cubic HfCoRhIn (#216) | r²SCAN | E_f: -0.6 eV/atom
trigonal K2NaRhCl6 (#164) | r2SCAN+rVV10 shifted to the HSE06 gap | refractive index extrapolated to infinite wavelength: 1.76 | high-frequency dielectric constant: 3.09 | index of refraction n for 589 nm light: 1.80 | long-wavelength birefringence: 0.008 | refractive-index anisotropy at 589 nm: 0.011 | Abbe number: 24
BaIrGa3 (Pm-3m) | r²SCAN | PDOS(E_F) of barium 5d orbitals per eV per atom of Ba: 0.31 | PDOS(E_F) of iridium 5d orbitals per eV per atom of Ir: 0.38 | PDOS(E_F) of gallium 4s orbitals per eV per atom of Ga: 0.014 | PDOS(E_F) of gallium 4p orbitals per eV per atom of Ga: 0.17
C10H6Cl2N2S2 (P-1), at 2 GPa | DD-r2SCANH | computed smallest direct gap: 4.127 eV
monoclinic C8H4N2S2 (#14), pressurized to 1.5 GPa | r2SCAN+D4 (remark: doubtful) | electron effective mass m*: 4.05 m₀
orthorhombic Co2Ni (#62) | SevenNet-0 (machine-learned potential) | K_0: 162 GPa
cubic Pt3Cd (#221), neutral vacancy on the Pt sublattice (V_Pt), at the Pt-rich extreme | r²SCAN | ΔE_f: 1.0 eV
monoclinic C32H16O6 (#14), pressurized to 3 GPa | HSE06+D3(BJ) (remark: doubtful: the cell isn't fully relaxed; without LO-TO splitting) | highest phonon wavenumber at q = 0 (without LO–TO splitting): 3281 1/cm
forsterite (Mg2SiO4) | r²SCAN | ratio of bulk modulus to shear modulus: 1.57 | longitudinal sound velocity v_L: 8.68 km s⁻¹ | sound velocity v_T (shear mode): 5.09 km s⁻¹ | average sound speed v_avg: 5.65 km s⁻¹ | θ_Debye: 772 K | theoretical minimum κ_L: 2.2 W/mK; vs experiment: longitudinal speed of sound = 8.593 km/s (olivine), transverse speed of sound = 5.018 km/s (295 K, Voigt-Reuss-Hill average of measured elastic constants), mean speed of sound = 5.553 km/s (measured elastic constants), Debye temperature = 763 K (forsterite)
C8H10S4 (P21) | optB86b-vdW | computed smallest direct gap: 2.002 eV
LiMn3Al2O6(OH)6 (C2/m) | r2SCAN+U+rVV10 | average Bader charge of Li: 0.90 e | average Bader charge of Mn: 1.94 e | average Bader charge of Al: 2.60 e | average Bader charge of O: -1.31 e | average Bader charge of H: 0.63 e
cubic PtSiS (#198) | r²SCAN | K_0: 159 GPa
monoclinic Ca2MnInO5 (#4) | r2SCAN+U | m_e* (16° from c*): 1.4 m₀ | electron effective mass along a direction 16° from [100]: 2.6 m₀ | electron effective mass along [010]: 2.8 m₀
monoclinic Te (#4) | HSE06+D3(BJ) | computed energy gap: 0.6 eV; vs experiment: Te (trigonal): band gap = 0.33 eV (thermal gap)
CeAuAl (Pnma) | r²SCAN | average volume per atom: 22 Å3/atom
orthorhombic Ba2MgBiAs (#36), at T = 300 K | r2SCAN+rVV10 | median group velocity of heat-carrying phonons along the direction of highest thermal conductivity: 1.3 km s⁻¹ | median τ_ph (heat carriers, highest-κ direction): 15 ps